According to HSE06, interstitial Cu in amorphous SrTiO3 (remark: this method failed its lab check; a learned potential made the glass; the carrier often lies away from the defect) has a std. dev. of the +1/0 charge transition level (above VBM, over sites) of 0.24 eV, a std. dev. of the 0/-1 charge transition level (above VBM, over sites) of 0.20 eV and a std. dev. of the +1/-1 charge transition level (above VBM, over sites) of 0.13 eV. At the GAM level, β-trilithium nitride shows a theoretical band gap Eg of 0.8 eV. In experiments on Li3N (hexagonal alpha-Li3N, P6/mmm), the band gap is 2.18 eV (single crystal, optical measurement). According to r2SCAN+rVV10, K2Sc2SnS6 (C2/m) has a conduction-band effective mass along a of 0.48 m_0, a me*[010] of 0.50 m_0 and an out-of-plane (⊥ ab) electron effective mass m* of 12 m_0. According to r2SCAN, a neutral Nd vacancy in Nd3IrSi2 (Pnma) (remark: 4f moments left out) has a vacancy-induced change in total magnetic moment of 0.00 Bohr magnetons. At the r2SCAN level, MoNi2Si2 (Cmc21, #36) shows a volume per atom of 13 Å³ per atom. According to r2SCAN+rVV10, amorphous Sb46Te54 (remark: a learned potential made the glass; this method failed its lab check; its conductivities tend to be low) has an Allen-Feldman thermal conductivity at 600 K of 0.162 W/(m·K). According to r2SCAN, NbIr4Al3 (P4/mmm, #123) has a mean net atomic charge of Nb from Bader analysis of 1.31 e, a mean net atomic charge of Ir from Bader analysis of -2.04 e and a mean net atomic charge of Al from Bader analysis of 2.29 e. According to r2SCAN+rVV10 with HSE06 band edges, an O monovacancy in Sn2(SO4)3 (P-1, #2) (site 2i at 0.32 0.39 0.86, in the growth that favours it most) (remark: further charges may be stable; From another starting structure this defect rearranged the whole cell, so a lower form exists, its energies are upper limits, and its levels may be wrong) has a formation energy (EF = Eg/2) of 0.68 eV.